Formula, Symmetry, Functional, Result, measured
Ba3InCl3F6, P63/m, r2SCAN, electron effective mass for density of states calculations 0.80 m0; effective DOS N_c (T = 300 K) 1.8e+19 cm⁻³; gap to the next-higher conduction band 0.45 eV; effective hole mass 2.3 m0; hole density-of-states effective mass 4.4 m0; effective density of states for holes at T = 300 K 2.3e+20 cm⁻³, -
RbLa9Ir4O24, I4/m, r2SCAN, electron effective mass for density of states calculations 2.1 m0; effective DOS N_c (T = 300 K) 7.4e+19 cm⁻³; energy of the next same-spin conduction band above the lowest conduction band 0.15 eV; effective hole mass 6.9 m0; hole density-of-states effective mass 3.8 m0; effective density of states for holes at T = 300 K 1.9e+20 cm⁻³, -
Ca5Se6Sn, C2/m, r2SCAN+rVV10, electron effective mass for density of states calculations 0.94 m0; effective DOS N_c (T = 300 K) 2.3e+19 cm⁻³; gap to the next-higher conduction band 0.55 eV; effective hole mass 2.1 m0; hole density-of-states effective mass 3.8 m0; effective density of states for holes at T = 300 K 1.8e+20 cm⁻³, -
CdCl6KRb3, R-3c, r2SCAN+rVV10, electron effective mass for density of states calculations 0.51 m0; effective DOS N_c (T = 300 K) 9.2e+18 cm⁻³; gap to the next-higher conduction band 0.71 eV; effective hole mass 7.0 m0; hole density-of-states effective mass 11 m0; effective density of states for holes at T = 300 K 9.5e+20 cm⁻³, -
INaO6Pb2, P21/c, r2SCAN, electron effective mass for density of states calculations 2.2 m0; effective DOS N_c (T = 300 K) 8.4e+19 cm⁻³; gap to the next-higher conduction band 0.17 eV; effective hole mass 2.2 m0; hole density-of-states effective mass 5.6 m0; effective density of states for holes at T = 300 K 3.3e+20 cm⁻³, -
BeCaO4Si, Cm, r2SCAN, electron effective mass for density of states calculations 0.55 m0; effective DOS N_c (T = 300 K) 1e+19 cm⁻³; gap to the next-higher conduction band 2.08 eV; effective hole mass 1.9 m0; hole density-of-states effective mass 2.3 m0; effective density of states for holes at T = 300 K 8.6e+19 cm⁻³, -
BaCu2Te2, Pnma, r2SCAN+rVV10, electron effective mass for density of states calculations 1.1 m0; effective DOS N_c (T = 300 K) 3e+19 cm⁻³; gap to the next-higher conduction band 0.00 eV; effective hole mass 0.46 m0; hole density-of-states effective mass 0.58 m0; effective density of states for holes at T = 300 K 1.1e+19 cm⁻³, -
Cl6RbVZn, C2, r2SCAN+U+rVV10, electron effective mass for density of states calculations 11 m0; effective DOS N_c (T = 300 K) 9e+20 cm⁻³; energy of the next same-spin conduction band above the lowest conduction band 1.19 eV; effective hole mass 20 m0; hole density-of-states effective mass 13 m0; effective density of states for holes at T = 300 K 1.2e+21 cm⁻³, -
C3H9NOSi, P21/c, r2SCAN+rVV10, electron effective mass for density of states calculations 4.3 m0; effective DOS N_c (T = 300 K) 2.2e+20 cm⁻³; gap to the next-higher conduction band 0.00 eV; effective hole mass 7.3 m0; hole density-of-states effective mass 9.9 m0; effective density of states for holes at T = 300 K 7.8e+20 cm⁻³, -
CsCdCmTe3, Cmcm, r2SCAN+rVV10, electron effective mass for density of states calculations 8.8 m0; effective DOS N_c (T = 300 K) 6.6e+20 cm⁻³; energy of the next same-spin conduction band above the lowest conduction band 0.00 eV; effective hole mass 0.62 m0; hole density-of-states effective mass 0.95 m0; effective density of states for holes at T = 300 K 2.3e+19 cm⁻³, -
LiP2S6Sc, P-31c, r2SCAN+rVV10, electron effective mass for density of states calculations 4.8 m0; effective DOS N_c (T = 300 K) 2.6e+20 cm⁻³; gap to the next-higher conduction band 0.00 eV; effective hole mass 2.1 m0; hole density-of-states effective mass 3.8 m0; effective density of states for holes at T = 300 K 1.8e+20 cm⁻³, -
CsEu2KSb2, P4mm, r2SCAN+rVV10, electron effective mass for density of states calculations 0.43 m0; effective DOS N_c (T = 300 K) 7.2e+18 cm⁻³; energy of the next same-spin conduction band above the lowest conduction band 0.40 eV; energy distance to the bottom of the conduction band of opposite spin 0.54 eV; hole density-of-states effective mass 37 m0; effective density of states for holes at T = 300 K 5.6e+21 cm⁻³, -
sodium zinc arsenate, P63, r2SCAN, electron effective mass for density of states calculations 0.42 m0; effective DOS N_c (T = 300 K) 6.8e+18 cm⁻³; gap to the next-higher conduction band 1.80 eV; effective hole mass 8.9 m0; hole density-of-states effective mass 14 m0; effective density of states for holes at T = 300 K 1.3e+21 cm⁻³, -
cuprous oxide, I41/amd, r2SCAN, electron effective mass for density of states calculations 0.91 m0; effective DOS N_c (T = 300 K) 2.2e+19 cm⁻³; gap to the next-higher conduction band 1.84 eV; effective hole mass 2.7 m0; hole density-of-states effective mass 16 m0; effective density of states for holes at T = 300 K 1.6e+21 cm⁻³, "Cu2O (cuprite, Pn-3m): hole mass = 0.66 m_e (cyclotron resonance)"
C10H10Cl4CuN2S, P-1, r2SCAN+rVV10, electron effective mass for density of states calculations 15 m0; effective DOS N_c (T = 300 K) 1.5e+21 cm⁻³; energy of the next same-spin conduction band above the lowest conduction band 0.90 eV; effective hole mass 42 m0; hole density-of-states effective mass 14 m0; effective density of states for holes at T = 300 K 1.3e+21 cm⁻³, -
USn2S4, Pbam, r2SCAN+rVV10, electron effective mass for density of states calculations 3.8 m0; effective DOS N_c (T = 300 K) 1.8e+20 cm⁻³; energy of the next same-spin conduction band above the lowest conduction band 0.00 eV; energy distance to the bottom of the conduction band of opposite spin 0.27 eV; effective hole mass 2.8 m0; hole density-of-states effective mass 4.6 m0, -
Cs2CoF6, Fm-3m, r2SCAN+U, electron effective mass for density of states calculations 22 m0; effective DOS N_c (T = 300 K) 2.6e+21 cm⁻³; energy of the next same-spin conduction band above the lowest conduction band 1.11 eV; energy distance to the bottom of the conduction band of opposite spin 0.44 eV; effective hole mass 8.3 m0; hole density-of-states effective mass 6.7 m0, -
Cs3F6K2Tl, C2/m, r2SCAN, electron effective mass for density of states calculations 1.2 m0; effective DOS N_c (T = 300 K) 3.5e+19 cm⁻³; gap to the next-higher conduction band 0.72 eV; effective hole mass 3.7 m0; hole density-of-states effective mass 5.4 m0; effective density of states for holes at T = 300 K 3.2e+20 cm⁻³, -
Ni2ScSn2V, Pmn21, r2SCAN, electron effective mass for density of states calculations 2.3 m0; effective DOS N_c (T = 300 K) 8.7e+19 cm⁻³; gap to the next-higher conduction band 0.00 eV; effective hole mass 1.6 m0; hole density-of-states effective mass 2.4 m0; effective density of states for holes at T = 300 K 9.1e+19 cm⁻³, -
Fe2Na2NpO6, Cm, r2SCAN+U, electron effective mass for density of states calculations 26 m0; effective DOS N_c (T = 300 K) 3.3e+21 cm⁻³; energy of the next same-spin conduction band above the lowest conduction band 0.03 eV; hole density-of-states effective mass 23 m0; effective density of states for holes at T = 300 K 2.8e+21 cm⁻³; energy separation to the next valence band of the same spin 0.06 eV, -
Bi3PSr6, P21/c, r2SCAN+rVV10, electron effective mass for density of states calculations 0.14 m0; effective DOS N_c (T = 300 K) 1.3e+18 cm⁻³; gap to the next-higher conduction band 0.50 eV; effective hole mass 1.8 m0; hole density-of-states effective mass 2.0 m0; effective density of states for holes at T = 300 K 6.9e+19 cm⁻³, -
AgK2S4Ta, Fddd, r2SCAN+rVV10, electron effective mass for density of states calculations 3.0 m0; effective DOS N_c (T = 300 K) 1.3e+20 cm⁻³; gap to the next-higher conduction band 0.00 eV; effective hole mass 1.5 m0; hole density-of-states effective mass 2.5 m0; effective density of states for holes at T = 300 K 1e+20 cm⁻³, -
Ag3CsF6, P1, r2SCAN, electron effective mass for density of states calculations 4.4 m0; effective DOS N_c (T = 300 K) 2.3e+20 cm⁻³; energy of the next same-spin conduction band above the lowest conduction band 0.01 eV; effective hole mass 2.5 m0; hole density-of-states effective mass 3.8 m0; effective density of states for holes at T = 300 K 1.9e+20 cm⁻³, -
CrF2LiO8P2V, P1, r2SCAN+U, electron effective mass for density of states calculations 5.7 m0; effective DOS N_c (T = 300 K) 3.4e+20 cm⁻³; energy of the next same-spin conduction band above the lowest conduction band 0.02 eV; energy distance to the bottom of the conduction band of opposite spin 0.87 eV; effective hole mass 2.6 m0; hole density-of-states effective mass 2.5 m0, -
CrNa4Sc3Te8, R-3m, r2SCAN+rVV10, electron effective mass for density of states calculations 0.91 m0; effective DOS N_c (T = 300 K) 2.2e+19 cm⁻³; energy of the next same-spin conduction band above the lowest conduction band 0.35 eV; effective hole mass 0.44 m0; hole density-of-states effective mass 1.0 m0; effective density of states for holes at T = 300 K 2.5e+19 cm⁻³, -
Bi12GeO20, I23, r2SCAN, electron effective mass for density of states calculations 2.0 m0; effective DOS N_c (T = 300 K) 7.1e+19 cm⁻³; gap to the next-higher conduction band 0.00 eV; effective hole mass 1.5 m0; hole density-of-states effective mass 2.7 m0; effective density of states for holes at T = 300 K 1.1e+20 cm⁻³, -
Cs2Pd(N3)4, P21/c, r2SCAN, electron effective mass for density of states calculations 8.6 m0; effective DOS N_c (T = 300 K) 6.3e+20 cm⁻³; gap to the next-higher conduction band 0.00 eV; effective hole mass 9.6 m0; hole density-of-states effective mass 14 m0; effective density of states for holes at T = 300 K 1.3e+21 cm⁻³, -
Na2BaSiS4, I-42m, r2SCAN+rVV10, electron effective mass for density of states calculations 0.49 m0; effective DOS N_c (T = 300 K) 8.6e+18 cm⁻³; gap to the next-higher conduction band 1.18 eV; effective hole mass 1.5 m0; hole density-of-states effective mass 1.4 m0; effective density of states for holes at T = 300 K 4e+19 cm⁻³, -
AgBrCl3Rb2, Amm2, r2SCAN+rVV10, electron effective mass for density of states calculations 10 m0; effective DOS N_c (T = 300 K) 8.2e+20 cm⁻³; energy of the next same-spin conduction band above the lowest conduction band 2.97 eV; effective hole mass 4.5 m0; hole density-of-states effective mass 9.7 m0; effective density of states for holes at T = 300 K 7.6e+20 cm⁻³, -
GdI6Rb3, C2, r2SCAN+rVV10, electron effective mass for density of states calculations 25 m0; effective DOS N_c (T = 300 K) 3e+21 cm⁻³; energy of the next same-spin conduction band above the lowest conduction band 0.04 eV; energy distance to the bottom of the conduction band of opposite spin 0.91 eV; effective hole mass 4.6 m0; hole density-of-states effective mass 5.1 m0, -
BaNp2PdS4, Cmcm, r2SCAN, electron effective mass for density of states calculations 1.0 m0; effective DOS N_c (T = 300 K) 2.6e+19 cm⁻³; energy of the next same-spin conduction band above the lowest conduction band 0.38 eV; effective hole mass 1.6 m0; hole density-of-states effective mass 1.5 m0; effective density of states for holes at T = 300 K 4.8e+19 cm⁻³, -
C8H24N6NiO4, P-1, r2SCAN+rVV10, electron effective mass for density of states calculations 6.6 m0; effective DOS N_c (T = 300 K) 4.2e+20 cm⁻³; energy of the next same-spin conduction band above the lowest conduction band 0.10 eV; energy distance to the bottom of the conduction band of opposite spin 0.08 eV; effective hole mass 5.0 m0; hole density-of-states effective mass 4.0 m0, -